First-principles data

formula & space group & case & functional & result & measured \\
\hline
orthorhombic Al₃GaInN₅ & Imm2 & - & r2SCAN & a-axis length 3.190 Å; b 3.190 Å; c-axis lattice parameter 22.65 Å; volumetric mass density 4.833 g/cm3; mean nearest-neighbour (NN) spacing 1.930 Å & - \\
trigonal SnPbS₂ & P3m1 & - & rVV10 & a-axis length 4.087 Å; c-axis lattice parameter 7.660 Å & - \\
cubic Rb₃TeF & Pm3̄m & antimony on the tellurium site (SbTe), sublattice concentration 1/7 & r2SCAN & a-axis length 5.535 Å; average bond length at the dopant site (12 nearest neighbors) 3.941 Å; volumetric strain based on volume per atom 0.658 % & - \\
Cr3Ir & Pm-3n & - & RPBE & a-axis length 4.713 Å & a = 4.681 Å (298 K, powder X-ray diffractometry) \\
orthorhombic AlGaPAs & Pmm2 & (100) in-plane biaxial strain of +0.75% & PBEsol & a-axis length 3.915 Å; b 3.964 Å; c-axis lattice parameter 5.597 Å; volumetric mass density 3.873 g/cm3; mean nearest-neighbour (NN) spacing 2.400 Å; distance from gallium to the closest atom in its first coordination shell 2.384 Å & - \\
A15 IrMo₃ & - & lead on the iridium site (PbIr), 12.5% Pb doping & r2SCAN & a-axis length 4.991 Å; average bond length at the dopant site (12 nearest neighbors) 2.854 Å; volumetric strain based on volume per atom 1.420 % & - \\
monoclinic AuAg₂Na₃F₆ & C2/m & (001) in-plane biaxial strain of -0.8% & r2SCAN & a-axis length 5.572 Å; b 9.631 Å; c-axis lattice parameter 6.839 Å; volumetric mass density 5.593 g/cm3; mean nearest-neighbour (NN) spacing 2.089 Å; distance from silver to the closest atom in its first coordination shell 2.075 Å & - \\
tetragonal PtBaK₂O₄ & I4̄m2 & (001) in-plane biaxial strain of -1% & r2SCAN & a-axis length 6.237 Å; c-axis lattice parameter 7.048 Å; volumetric mass density 5.749 g/cm3; mean nearest-neighbour (NN) spacing 2.222 Å; distance from potassium to the closest atom in its first coordination shell 2.488 Å; maximum distance from K to its first-shell neighbors 2.837 Å & - \\
rhombohedral MgBe₃SeTe₃ & R3m & -0.8% uniaxial deformation along [0001] & HSE06 & a-axis length 4.020 Å; c-axis lattice parameter 40.05 Å; volumetric mass density 4.561 g/cm3; mean nearest-neighbour (NN) spacing 2.398 Å; distance from magnesium to the closest atom in its first coordination shell 2.662 Å; maximum distance from Mg to its first-shell neighbors 2.770 Å & - \\
tetragonal ZnCuAgGeTe₄ & I4̄ & (001) in-plane biaxial strain of -1.5% & r2SCAN & a-axis length 6.038 Å; c-axis lattice parameter 12.51 Å; volumetric mass density 5.968 g/cm3; mean nearest-neighbour (NN) spacing 2.601 Å; distance from tellurium to the closest atom in its first coordination shell 2.553 Å; maximum distance from Te to its first-shell neighbors 2.733 Å & - \\
B20 AlPd & - & cadmium on the palladium site (CdPd), sublattice concentration 1/32 & r2SCAN & a-axis length 4.877 Å; average bond length at the dopant site (13 nearest neighbors) 2.847 Å; volumetric strain based on volume per atom 0.748 % & - \\
zinc-blende ZnS & F4̄3m & rhenium on the zinc site (ReZn), 25% Re doping & r2SCAN & a-axis length 5.387 Å; average bond length at the dopant site (4 nearest neighbors) 2.302 Å & - \\
trigonal Ga₂Al₄AsBi₅ & P3m1 & (112̄0) in-plane biaxial strain of +1% & PBEsol & a-axis length 4.438 Å; c-axis lattice parameter 21.77 Å; volumetric mass density 6.169 g/cm3; mean nearest-neighbour (NN) spacing 2.678 Å; distance from arsenic to the closest atom in its first coordination shell 2.488 Å; maximum distance from As to its first-shell neighbors 2.650 Å & - \\
orthorhombic Sn₂Ag₂Ca & Fmmm & - & r2SCAN & a-axis length 6.399 Å; b 6.436 Å; c-axis lattice parameter 11.91 Å; volumetric mass density 6.678 g/cm3; mean nearest-neighbour (NN) spacing 2.913 Å; avg. distance from Sn to its 5 NNs 2.772 Å & - \\
tetragonal Cu₂HgSbS₄ & I4̄2m & - & r2SCAN & a-axis length 5.607 Å; c-axis lattice parameter 11.20 Å; volumetric mass density 5.450 g/cm3; mean nearest-neighbour (NN) spacing 2.367 Å; avg. distance from S to its 4 NNs 2.434 Å & - \\
In2Ga2AsSb3 & R-3m & -1.5% uniaxial strain along [0001] & r2SCAN & a-axis length 4.093 Å; c-axis lattice parameter 40.62 Å; volumetric mass density 6.841 g/cm3; mean nearest-neighbour (NN) spacing 2.833 Å; distance from indium to the closest atom in its first coordination shell 2.831 Å; maximum distance from In to its first-shell neighbors 3.091 Å & - \\